Calculated properties

Hf$_{3}$PdC [Cmcm, No. 63] by DFT-r2SCAN => resistivity–mean free path product along the worst axis 45.1 ×10⁻¹⁶ Ω m²
2D heterostructure In2Se3-oct/HfNCl by r²SCAN+rVV10 with HSE06 band edges (remark: this method failed a lab check: barrier for holes) => valence band offset ΔE$_{v}$ (positive if lower in the top layer) -0.576 eV
Sr$_{2}$CaAg$_{2}$ [P4/mbm, No. 127] by DFT-r2SCAN => calculated bandgap 0.00 eV
CaZnSbF [P4/nmm, No. 129] by HSE06 + spin-orbit coupling => thermopower S (undoped, a direction, 600 K) -188 uV/K, thermopower S (undoped, a direction, 900 K) -96 uV/K
zinc cyanamide [R-3m, No. 166] by mBJ => calculated bandgap 3.70 eV [lab value: ZnCN2 (I-42d): band gap 4.32 eV (indirect gap)]
SrNi$_{2}$Rh$_{3}$ [P6/mmm, No. 191] by DFT-r2SCAN => average QTAIM charge of Sr 1.37 e, average QTAIM charge of Ni -0.01 e, average QTAIM charge of Rh -0.45 e
magnesium manganite [Imma, No. 74] by r²SCAN+U => bandgap pressure coefficient α$_{P}$ 2.2 meV/GPa, calculated volume deformation potential of the band gap a$_{V}$ -0.36 eV, calculated volume deformation potential of the minimum direct band gap -1.17 eV, logarithmic derivative of the magnetic moment with respect to volume 0.30, bulk modulus 162 GPa [lab value: MgMn2O4 (tetragonal spinel, I41/amd): bulk modulus 155.1 GPa (high-pressure synchrotron powder XRD)]
ordered Al$_{2}$Se$_{2}$Te$_{0.5}$S$_{0.5}$ [Pmm2, No. 25], +1.5% biaxial strain in the (100) plane by DFT-r2SCAN => first-shell Al bond distance (max.) 2.562 Å, (100) out-of-plane strain -0.475 %
NaLuO$_{2}$ [R-3m, No. 166] by DFT-r2SCAN => shear modulus G 66 GPa, modulus of elasticity 163 GPa
Al8Ta6O27F [P1] by DFT-r2SCAN => C$_{45}$ 3.5 GPa, C$_{46}$ -0.2 GPa, C$_{56}$ -7.3 GPa
Ag2Au7Ga2 [Immm] by DFT-r2SCAN (remark: metallic, and in good metals electrons carry most of the heat) => Pugh's ductility index (B/G) 5.01, speed of sound (longitudinal) 3.23 km s⁻¹, shear sound velocity 1.28 km s⁻¹, mean sound velocity v$_{m}$ 1.45 km s⁻¹, Debye temperature 166 K, minimal lattice thermal conductivity (k$_{min}$) 0.48 W/m·K
LaCoIn$_{2}$Bi [P4/mmm, No. 123] by r²SCAN+rVV10 => calculated bandgap 0.00 eV
enargite-type copper thiophosphate, substitutional As impurity at the S site, site 4b at 0.24 0.67 0.62, in the growth that favours it most by r²SCAN with HSE06 band edges => defect formation energy ΔH$_{D}$,q (q = 0, E$_{F}$ = E$_{V}$) 1.55 eV, defect formation energy ΔH$_{D}$,q (q = -1, E$_{F}$ = E$_{V}$) 1.88 eV
Cu3Au-type Pt$_{3}$Sn, neutral Sn vacancy, Sn-rich by DFT-r2SCAN => formation energy 2.29 eV
TaNiB [Cmcm, No. 63] by DFT-r2SCAN => modulus of the nickel nuclear quadrupole coupling e²Qq/h 9.56 MHz, highest NQR transition frequency for Ni 4.79 MHz, EFG tensor eigenvalue V$_{zz}$ for B -0.11 ×10²¹ V/m², B quadrupolar asymmetry parameter η$_{Q}$ 0.43, modulus of the boron nuclear quadrupole coupling e²Qq/h 0.111 MHz, highest NQR transition frequency for B 0.057 MHz
Pb$_{2}$Ti$_{3}$O$_{8}$ [C2/m, No. 12], Ti vacancy, site 4h at 0 0.26 0.5, in the growth that favours it most by r²SCAN+rVV10 with HSE06 band edges (remark: further charges may be stable) => defect formation energy ΔH$_{D}$,q (q = +2, E$_{F}$ = E$_{V}$) 3.69 eV, defect formation energy ΔH$_{D}$,q (q = +1, E$_{F}$ = E$_{V}$) 4.06 eV, defect formation energy ΔH$_{D}$,q (q = 0, E$_{F}$ = E$_{V}$) 4.26 eV, defect formation energy ΔH$_{D}$,q (q = -1, E$_{F}$ = E$_{V}$) 4.37 eV, defect formation energy ΔH$_{D}$,q (q = -2, E$_{F}$ = E$_{V}$) 4.59 eV, defect formation energy ΔH$_{D}$,q (q = -3, E$_{F}$ = E$_{V}$) 5.30 eV